We ran r²SCAN+rVV10, harmonic on LiIn5Se4S4 [#216] and found that its band-edge frequency ratio f_upper/f_lower of the first phononic bandgap calculated with r2SCAN (1 if no gap exists) is 1.04, its zero-point energy (r2SCAN) is 32.5 meV atom⁻¹ and its vibrational entropy S_vib at 298 K (r2SCAN) is 484 J/(mol K).
When MnGe [P213] (-1.5% uniaxial strain along [001]) is calculated with PBEsol+DMFT, the Sommerfeld constant is 19.166 mJ/(mol K²). Experiment gives unstrained MnGe (P213) a Sommerfeld coefficient of 16 mJ/(mol K²).
We ran PBEsol+DMFT on SrMoIr [#129] and found that its Sommerfeld constant is 7.344 mJ/(mol K²).
When tetragonal CrB [I41/amd] is calculated with PBEsol+DMFT, the Sommerfeld constant is 2.920 mJ/(mol K²).
We ran PBEsol+DMFT on Rh [Fm-3m] (-1% uniaxial strain along [110]) and found that its Sommerfeld constant is 3.642 mJ/(mol K²). Experiment gives unstrained Rh (fcc, Fm-3m) a Sommerfeld coefficient of 4.9 mJ/(mol K²).
We ran r2SCAN meta-GGA on Rh3In3Ga [#166] and found that its energy above hull (E_hull) is 83 meV atom⁻¹, its cohesive energy of the solid is 4.23 eV/atom, its N(E_F) is 0.56 per eV per atom, its bare linear specific-heat coefficient γ_b is 9.31 mJ/(mol K²) and its volumetric mass density is 9.73 g/cm³.
When Ti5Ru4Ag [#123] is calculated with r2SCAN meta-GGA, the energy above hull (E_hull) is 57 meV atom⁻¹, the cohesive energy of the solid is 5.77 eV/atom, the N(E_F) is 0.51 per eV per atom, the bare linear specific-heat coefficient γ_b is 12.0 mJ/(mol K²) and the volumetric mass density is 8.32 g/cm³.
We ran r²SCAN+U on La2FeAlO6 [#148] and found that its heat capacity C_v at 50 K is 31 J/(mol K), its heat capacity C_v at 100 K is 82 J/(mol K), its heat capacity C_v at 200 K is 157 J/(mol K), its heat capacity C_v at 298 K is 195 J/(mol K), its heat capacity C_v at 600 K is 233 J/(mol K) and its heat capacity C_v at 1000 K is 243 J/(mol K).
We ran r2SCAN meta-GGA on Y3ScAl4 [#123] and found that its energy above hull (E_hull) is 42 meV atom⁻¹, its cohesive energy of the solid is 4.29 eV/atom, its N(E_F) is 0.35 per eV per atom, its bare linear specific-heat coefficient γ_b is 6.56 mJ/(mol K²) and its volumetric mass density is 3.90 g/cm³.
We ran r2SCAN meta-GGA on MgIrAs [P-62m] and found that its energy above hull (E_hull) is 80 meV atom⁻¹, its cohesive energy of the solid is 4.38 eV/atom, its N(E_F) is 0.22 per eV per atom, its bare linear specific-heat coefficient γ_b is 1.59 mJ/(mol K²), its volumetric mass density is 10.05 g/cm³ and its E_form (SOC) is -0.470 eV/atom.
We ran r2SCAN meta-GGA on PtAu2Zn3 [#15] and found that its energy above hull (E_hull) is 50 meV atom⁻¹, its cohesive energy of the solid is 3.14 eV/atom, its N(E_F) is 0.29 per eV per atom, its bare linear specific-heat coefficient γ_b is 4.08 mJ/(mol K²), its volumetric mass density is 14.23 g/cm³ and its E_form (SOC) is -0.313 eV/atom.
We ran PET-OMAD-S (machine-learned potential) on cubic SrF2 [Fm-3m] (started as Pnma) (remark: doubtful: a label or description may not fit the structure that was computed) and found that its S_298.15 is 83.79 J/(mol K). In the lab, it shows a standard entropy of 82.1 J/(mol K) (298 K).
When Ce2Pd21Si6 [#225] is calculated with r2SCAN meta-GGA, the energy above hull (E_hull) is 0.0 meV atom⁻¹, the cohesive energy of the solid is 4.93 eV/atom, the N(E_F) is 0.56 per eV per atom, the bare linear specific-heat coefficient γ_b is 38.3 mJ/(mol K²) and the volumetric mass density is 9.82 g/cm³.
When Nb3CuC [#63] is calculated with r2SCAN meta-GGA, the cohesive energy of the solid is 6.46 eV/atom, the N(E_F) is 0.81 per eV per atom, the bare linear specific-heat coefficient γ_b is 9.55 mJ/(mol K²) and the volumetric mass density is 8.12 g/cm³.
When Sn4AsSeS2 [P2/m] is calculated with r²SCAN+rVV10, the energy above hull (E_hull) is 90 meV atom⁻¹, the cohesive energy of the solid is 3.54 eV/atom, the N(E_F) is 0.31 per eV per atom, the bare linear specific-heat coefficient γ_b is 5.84 mJ/(mol K²), the volumetric mass density is 5.89 g/cm³ and the E_form (SOC) is -0.305 eV/atom.
When BaTe3 [Cmcm] is calculated with DFT (PBEsol), the lowest zone-center optical phonon frequency (negative if imaginary) is 25.93 cm-1, the direction-averaged CLTE at 300 K is 21.02 ppm/°C, the thermodynamic Grüneisen parameter γ_th at 300 K is 1.030, the isobaric heat capacity at 300 K is 100.04 J/(mol K) and the S_298.15 is 214.00 J/(mol K).